DFT results

According to r2SCAN+rVV10, monoclinic CuRb₂S₄Ta [C2, monoclinic] has a volume per atom of 27 Å³/atom. In the lab, CuRb2S4Ta (Fddd) shows a volume of 28.19 Å³/atom (diffraction). At the HSE06 hybrid DFT level, SrMgBiF [P4/nmm] shows a volume per atom of 25 Å³/atom. According to r2SCAN meta-GGA, rhombohedral CaMgN [R3m, rhombohedral] has a volume per atom of 19 Å³/atom. At the r2SCAN+rVV10 level, 6H-plumbous iodide shows a volume per atom of 42 Å³/atom. As measured, it has a volume of 41.84 Å³/atom (diffraction). At the r2SCAN+rVV10 level, tetragonal Cs₂I₄Sr [I4̄2d, tetragonal] shows a volume per atom of 46 Å³/atom. According to DFT (PBEsol), cubic LiPd₂Ti [Fm3̄m, cubic] has a volume per atom of 14 Å³/atom. According to PET-OMAD-S (machine-learned potential), cubic Al₂NiRu [Fm3̄m, cubic] has a volume per atom of 12 Å³/atom. According to r2SCAN meta-GGA, tetragonal Al₂EuOs₄Si₂ [I4/mmm, tetragonal] has a volume per atom of 16 Å³/atom. At the DFT (PBEsol) level, tetragonal CdTe₂Zn [P4̄m2, tetragonal] shows a volume per atom of 31 Å³/atom. At the DFT (PBE) level, trigonal Si₃Sn [P3m1, trigonal] shows a volume per atom of 24 Å³/atom. According to r2SCAN meta-GGA, hexagonal BaO₆SbTa [P6̄c2, hexagonal] has a volume per atom of 16 Å³/atom. According to r2SCAN meta-GGA, tetragonal Ag₂Ba₂CoO₂Se₂ [I4/mmm, tetragonal] has a volume per atom of 20 Å³/atom. When it is measured, the volume is 19.85 Å³/atom (298 K, diffraction). At the r2SCAN meta-GGA level, monoclinic Lu₂O₂(SO₄) (lutetium oxysulphate) [C2/c, monoclinic] shows a volume per atom of 11 Å³/atom. At the DFT (PBEsol) level, D022 TiAl3 [I4/mmm] shows a volume per atom of 16 Å³/atom. At the DFT (PBEsol) level, zinc-blende beryllium selenide [F4̄3m, cubic] (+1.2% [110] uniaxial strain) shows a volume per atom of 17 Å³/atom. According to Vashishta (force field), 3C-carborundum [F4̄3m, cubic] (+2% [110] uniaxial strain) has a volume per atom of 10 Å³/atom. Experiment gives unstrained SiC (F-43m) a volume of 10.35 Å³/atom (diffraction). According to r2SCAN+rVV10, alpha-Hg₃K₂S₈Sn₂ has a volume per atom of 27 Å³/atom. When Hg3K2S8Sn2 (Aea2) is measured, the volume is 27.20 Å³/atom (293 K, diffraction). At the r2SCAN+rVV10 level, monoclinic HNa₂O₅PZn [P2₁/c, monoclinic] shows a volume per atom of 12 Å³/atom. Experiment gives it a volume of 11.90 Å³/atom (298 K, diffraction). According to DFT (PBE), tetragonal BaLaO₄Sc [I4mm, tetragonal] has a volume per atom of 16 Å³/atom. At the r2SCAN+rVV10 level, fluorite-type platinum dialuminide shows a volume per atom of 17 Å³/atom. Experiment gives PtAl2 (Fm-3m) a volume of 17.20 Å³/atom (diffraction). At the HSE06 hybrid DFT level, rhombohedral GaMg₂O₆Sb [R3, rhombohedral] shows a volume per atom of 10 Å³/atom. At the r2SCAN+rVV10 level, orthorhombic AgO₂Rb [Cmcm, orthorhombic] shows a volume per atom of 20 Å³/atom. At the r2SCAN meta-GGA level, cubic AlHf₂Tc [Fm3̄m, cubic] shows a volume per atom of 18 Å³/atom. At the r2SCAN meta-GGA level, cubic TaW₇ [Im3̄m, cubic] shows a volume per atom of 16 Å³/atom.